DFT results

orthorhombic Au$_{3}$Ge [Pmmn, No. 59]; r2SCAN; volume: 18.6 Å³ per atom
orthorhombic NaPbBi$_{2}$ [Cmm2, No. 35]; r2SCAN; volume: 30.8 Å³ per atom
orthorhombic Ta$_{6}$MoRh [Cmmm, No. 65]; PBEsol; volume: 16.7 Å³ per atom
tetragonal YRh$_{2}$Si$_{2}$ [I4/mmm, No. 139]; PET-OMat-S (machine-learned potential); volume: 16.5 Å³ per atom
orthorhombic RuSeS [Fdd2, No. 43]; r2SCAN; volume: 16.9 Å³ per atom
hexagonal Zr$_{6}$Si$_{2}$Al [P-62m, No. 189]; LDA; volume: 19.2 Å³ per atom
monoclinic HgCd$_{2}$STe$_{2}$ [C2, No. 5]; PBEsol; volume: 27.1 Å³ per atom
MgTi$_{2}$O$_{4}$ spinel [Fd-3m, No. 227], -1% uniaxial strain along [001]; r2SCAN; volume: 10.8 Å³ per atom
orthorhombic Mg$_{3}$O$_{2}$Se [Immm, No. 71]; r2SCAN; volume: 13.2 Å³ per atom
monoclinic TaRh [P2$_{1}$/m, No. 11]; PBEsol; volume: 15.5 Å³ per atom
monoclinic silica [C2/m, No. 12]; HSE06; volume: 8.1 Å³ per atom [experimental value: SiO2 (P3221): volume = 12.56 Å³/atom (298 K, diffraction)]
WPd3 [I4/mmm]; MACE-MPA-0 (machine-learned potential); volume: 15.2 Å³ per atom